Simulation summary

* Pa-Fe compound PaFe3 (P6_3/mmc): DFT (r2SCAN) atomic volume 15 Å^3/atom
* Ni8In4TaTe8 (P63/mmc): r²SCAN+rVV10 atomic volume 20 Å^3/atom
* AlB2-type CrB2 (P6/mmm), -1.5% biaxial strain in the (0001) plane: DFT-PBEsol atomic volume 7 Å^3/atom [measured: unstrained CrB2 (P6/mmm): volume = 7.82 Å³/atom (diffraction)]
* thallium nickel sulfide (TlNiS) (I4_1/a): r²SCAN+rVV10 atomic volume 19 Å^3/atom
* Ga6As3P2Sb (Cm), under uniaxial strain of +1% in the [001] direction: DFT (r2SCAN) atomic volume 23 Å^3/atom
* thallium neptunium tungsten oxide (Tl2NpW3O12) (R-3m): DFT (r2SCAN) atomic volume 16 Å^3/atom
* francium manganese bromide (FrMnBr3) (P6_3/mmc): DFT-PBEsol (remark: not the ground state) atomic volume 32 Å^3/atom
* AgZn3(CO3)4 (C2): DFT (r2SCAN) atomic volume 10 Å^3/atom
* ScSbO4 (Cmmm): DFT (r2SCAN) atomic volume 12 Å^3/atom
* Ca5Te4Se (Immm): r²SCAN+rVV10 atomic volume 31 Å^3/atom
* SbNiF6 (R-3), at 6 GPa: SevenNet-l3i5 (machine-learned potential) atomic volume 12 Å^3/atom
* strontium lanthanum copper oxide (SrLa3Cu4O10) (Pm): DFT (r2SCAN) atomic volume 12 Å^3/atom